Calculated properties

| compound | space group | case | method | remark | linear specific heat coefficient γ [mJ/(mol K²)] | measured |
|---|---|---|---|---|---|---|
| CaNi<sub>2</sub>Al | P4/mmm | - | PBEsol+DMFT | - | 6.328 | - |
| CoSi<sub>2</sub> | Pnnm | - | PBEsol+DMFT | - | 3.549 | CoSi2 (Fm-3m): Sommerfeld coefficient = 3.69 mJ/(mol K²) (low-temperature specific heat) |
| Mn2S3 | R-3c | -1.5% biaxial strain in the (0001) plane, other dimensions held | PBEsol+DMFT | - | 69.50 | - |
| ZrTaRu<sub>2</sub> | P4/mmm | - | PBEsol+DMFT | - | 7.952 | - |
| CoMoSe<sub>4</sub> | P2/c | - | PBEsol+DMFT | - | 8.298 | - |
| CaCo<sub>2</sub>SiP | Fmm2 | - | PBEsol+DMFT | - | 10.755 | - |
| BaCu3O4 | Cmmm | -0.75% uniaxial strain along [100] | PBEsol+DMFT | - | 21.976 | - |
| Cu<sub>5</sub>Co<sub>7</sub> | P3m1 | constrained to the Rh<sub>5</sub>Co<sub>7</sub> lattice | PBEsol+DMFT | - | 226.9 | - |
| VFe<sub>3</sub> | Pm-3m | uniaxially strained by +1% along [111], zero transverse strain | PBEsol+DMFT | - | 51.08 | - |
| CoNiRu6 | Cmmm | on the lattice of CoNiCu6 | PBEsol+DMFT | - | 52.880 | - |
| NiGaSe2 | Pmn21 | - | PBEsol+DMFT | - | 19.404 | - |
| MnB<sub>4</sub> | Pnnm | +2% isotropic strain within the (100) plane | PBEsol+DMFT | - | 11.680 | - |
| WRh<sub>2</sub>Cu | Fmmm | - | PBEsol+DMFT | - | 4.348 | - |
| HfNiP | P6<sub>3</sub>/mmc | (11-20)-oriented surface, d<sub>slab</sub> = 3.7 Å | PBEsol+DMFT | - | 6.756 | - |
| CuS | P6<sub>3</sub>mc | -1.2% isotropic strain within the (0001) plane | PBEsol+DMFT | - | 3.624 | - |
| Rb2CuBrCl2I | Amm2 | - | PBEsol+DMFT | not the ground state | 13.916 | - |
| B35 FeGe | - | under uniaxial strain of -3% in the [0001] direction | PBEsol+DMFT | - | 41.18 | FeGe (P213): Sommerfeld coefficient = 10.6 mJ/(mol K²) (at low temperatures, from the heat capacity, on single crystals) |
| ScNi<sub>2</sub>Ga<sub>7</sub> | I4/mmm | - | PBEsol+DMFT | - | 7.29 | - |
| VSnS<sub>2</sub>Se<sub>2</sub> | P-3m1 | -2% isotropic strain within the (0001) plane | PBEsol+DMFT | - | 21.162 | - |
| LaRuGe | P4/nmm | - | PBEsol+DMFT | - | 5.700 | - |
| YCo2Ga2 | I4/mmm | - | PBEsol+DMFT | - | 7.445 | - |
| VRuPtAu | Pmmm | - | PBEsol+DMFT | - | 20.656 | - |
| Ni2AuCd | P4/mmm | -1% uniaxial strain along [100] | PBEsol+DMFT | - | 15.940 | - |
| LaMo<sub>2</sub>Si<sub>2</sub>C | P4/mmm | - | PBEsol+DMFT | - | 8.046 | - |
| SrFeN2 | Cmce | - | PBEsol+DMFT | - | 12.896 | - |
| Gd3TiO | P-4m2 | - | PBEsol+DMFT | - | 12.775 | - |
| V<sub>3</sub>Ga<sub>2</sub> | - | (100) thin film, thickness: approx. 10 Å | PBEsol+DMFT | - | 15.830 | - |
| AlCrNi<sub>2</sub>C | P4/mmm | - | PBEsol+DMFT | - | 32.410 | - |
| alpha-Sr<sub>2</sub>VO<sub>4</sub> | I4/mmm | - | PBEsol+DMFT | - | 33.705 | - |
| SrRuCoAs<sub>2</sub> | I-4m2 | - | PBEsol+DMFT | - | 5.775 | - |
| ScNb<sub>2</sub>B<sub>6</sub> | P6/mmm | (10-10)-oriented surface, d<sub>slab</sub> = 4.6 Å | PBEsol+DMFT | - | 8.172 | - |
| BaRu<sub>2</sub>GeAs | I4mm | - | PBEsol+DMFT | - | 5.615 | - |